Simulation summary

Calculations on NiPd14Pt (space group Amm2) with r²SCAN yield a Ni 3d orbital occupancy per atom of 8.6, a DOS-weighted average of E − EF over occupied Ni 3d states of -2.45 eV, a Pd 4d orbital occupancy per atom of 9.3, a DOS-weighted average of E − EF over occupied Pd 4d states of -2.64 eV, a Pt 5d orbital occupancy per atom of 9.0 and a DOS-weighted average of E − EF over occupied Pt 5d states of -3.13 eV. Calculations on Li4Cr2(HPO4)3(PO4) (space group P1) with r2SCAN+U yield a mean atomic volume of 10.1 Å^3/atom. Calculations on In2MgBa3 (space group No. 123) with r²SCAN yield a minimum barium–indium bond distance d_min of 3.66 Å and a minimum barium–magnesium bond distance d_min of 3.83 Å. Calculations on Li2N2H12B2 (space group No. 19) with r2SCAN+rVV10 shifted to the HSE06 gap yield a refractive index along the a axis at 589 nm of 1.59, a refractive index along the b axis at 589 nm of 1.59 and a refractive index n in the crystallographic c direction at λ = 589 nm of 1.55. As measured, unstrained AlTa2C (211 MAX phase, P63/mmc) has a band gap of 0 eV (a metal, no gap). Calculations on AlTa2C MAX phase ((10-10) in-plane biaxial strain of +2.4%, no out-of-plane cell relaxation) with HSE06 yield a calculated E_gap of 0.00 eV. With r2SCAN+SOC, we obtain for WZrCdO6 (space group No. 102) a spin splitting ΔEVB of 0.00 meV and a conduction-electron spin splitting of 3 meV. Experimentally, Sn3O4 (P21/c) has a band gap of 2.46 eV (powder, nanostructure, UV-vis diffuse reflectance). Calculations on Sn3O4 (tritin tetraoxide) (space group No. 14) with HSE06 yield a calculated E_gap of 2.49 eV. With r²SCAN, we obtain for SrB2S4 (space group No. 14) (T = 600 K) a median phonon group velocity (heat-carrying modes, κ_max direction) of 1.9 km s⁻¹ and a median phonon lifetime (heat-carrying modes, κ_max direction) of 3.0 ps. Calculations on W2ZrNbC4 (space group No. 74) (Imma atomic arrangement with 62% mixed pairs) with MACE-MPA-0 (machine-learned potential) yield a G_VRH of 173.5 GPa, a modulus of elasticity (Hill average) of 447.3 GPa, a highest Γ-point phonon frequency of the simulation cell of 709.0 1/cm, an E − E(P2/m ordering) of 62.71 meV atom⁻¹, a Poisson's ratio (Voigt–Reuss–Hill average) of 0.289 and a polycrystalline P-wave velocity of 7.269 km s⁻¹. Calculations on Tb3ZrAs4 (space group Cmmm) with PET-OMat-S (machine-learned potential) yield a mean atomic volume of 23.6 Å^3/atom. With HSE06, we obtain for AuCeRbTe3 (space group No. 63) a calculated minimum direct energy gap of 1.19 eV, a calculated band gap with SOC of 0.80 eV and a calculated min. direct gap (incl. SOC) of 1.05 eV. Calculations on Nb2Mn3Co3O16 (space group No. 1) with r2SCAN+U yield a C45 of -0.5 GPa, a C46 of -0.3 GPa and a C56 of -1.0 GPa. With GLLB-SC, we obtain for ordered PbS0.5Te0.5 (space group No. 122) a calculated E_gap of 1.52 eV. Calculations on a carbon vacancy defect (v_C) in C12H12CdCl2N2O2 (space group No. 2) (2i site, fractional coordinates 0.41, 0.83, 0.52, in equilibrium with the competing phases the host would decompose into) with r2SCAN+rVV10 with HSE06 band edges yield a formation energy for EF in the middle of the band gap of 0.90 eV. With r2SCAN+U, we obtain for V2CoMg2O8 (space group No. 64) (T = 300 K) a frequency ω at which the normalized cumulative κL of 100 nm grains reaches 50% of 97 1/cm and a frequency ω at which the normalized cumulative κL of 100 nm grains reaches 90% of 246 1/cm. Calculations on UPSe (space group No. 129) with PET-OMat-S (machine-learned potential) yield a formation energy from the elements of -1.00 eV per atom. Calculations on La3RhIn5 (space group P-62m) with r²SCAN yield an absorption cross section per particle volume (C_abs/V) for a small sphere immersed in water, 400 to 700 nm of 14 μm²/μm³ and an absorption cross section per particle volume (C_abs/V) for a small sphere immersed in water, 700 to 1350 nm of 4.4 μm²/μm³. Calculations on Al2CoRh (space group No. 225) with rSCAN yield a formation energy from the elements of -0.83 eV per atom. With r²SCAN, we obtain for AlSc12Se16 (space group No. 10) a magnetization M of 0.00 μ_B/atom. Calculations on Sc4P3S (space group I4/mmm) with linear response in r2SCAN yield an EPC constant λ (r2SCAN, SOC-corrected where applicable) of 0.18. With r2SCAN+rVV10, we obtain for YTbK2Se4 (space group No. 10) a b-axis hole effective mass of 0.51 mₑ, an a-axis hole mass mh,a of 0.52 mₑ and an effective mass of holes along c* of 2.9 mₑ. Calculations on nitrogen replacing oxygen (N_O) in HfMg2O4 (space group No. 12) (4i site at (0.45, 0, 0.21)) with r2SCAN with HSE06 band edges yield a charge-state transition level (1+/0) referenced to the VBM of 1.01 eV, a charge-state transition level (1+/0) under the CBM of 4.47 eV, a charge-state transition level (0/1-) referenced to the VBM of 2.35 eV and a charge-state transition level (0/1-) under the CBM of 3.13 eV. Calculations on CuMn3Br8 (space group C2/m) with r2SCAN+U+rVV10 yield a layer exfoliation energy of 13.2 meV Å⁻², an exfoliation energy per atom of 56 meV atom⁻¹, an ionization potential of the 2D sheet of 6.73 eV and an electron affinity of an isolated layer of 6.40 eV. With HSE06, we obtain for CrO5P (space group No. 2) a calculated minimum direct energy gap of 1.93 eV. Calculations on the Zn4B6O12Se (110) surface (space group No. 217) (half a plane of B termination above 2 O, from the bulk band edges) with HSE06 yield a surface ionization potential of 8.48 eV. With r2SCAN+rVV10, we obtain for CaSrRb2Br6 (space group No. 14) a hole effective mass mh* at 2° from [100] of 6.2 mₑ, a mh* (2° from c*) of 11 mₑ and a b-axis hole effective mass of 14 mₑ. With r2SCAN+rVV10, we obtain for Zn5K2As4 (space group No. 63) a calculated E_gap of 0.67 eV. Calculations on the (110) surface of half-Heusler TaCoSn (space group F-43m) (ending in TaCoSn over TaCoSn, from the bulk band edges) with r²SCAN yield a surface electron affinity χ of 3.70 eV. In the lab, InCuGeSe4 (tetragonal) shows a band gap of 1.3 eV. With r2SCAN+SOC, we obtain for InCuGeSe4 (space group No. 82) a bandgap (r2SCAN, SOC included) of 1.00 eV. Calculations on Hf2ZrPd9 (space group P4/mmm) with r²SCAN yield a free-carrier plasma energy without interband screening of 2.34 eV, a lowest unscreened intraband plasma energy over electric-field directions of 1.94 eV, a lowest plasmon energy of 9.68 eV, a fraction of incident sunlight absorbed by an opaque specimen of 45 %, a luminous transmittance of a 10 nm thick film of 9 % and a hyperbolic window width of 0.00 eV. With r2SCAN+SOC, we obtain for conduction electrons in AlZnON (space group No. 26) a 900 K Seebeck coefficient when doped to 1e+18 carriers per cubic centimeter of -480 μV/K, a 900 K Seebeck coefficient when doped to 1e+19 carriers per cubic centimeter of -286 μV/K and a 900 K Seebeck coefficient when doped to 1e+20 carriers per cubic centimeter of -117 μV/K. With r²SCAN, we obtain for BeP2 (beryllium diphosphide) (space group No. 92) a powder d_eff of 0.00 pm/V and a d_max for E(2ω) ∥ E(ω) of 0.00 pm/V.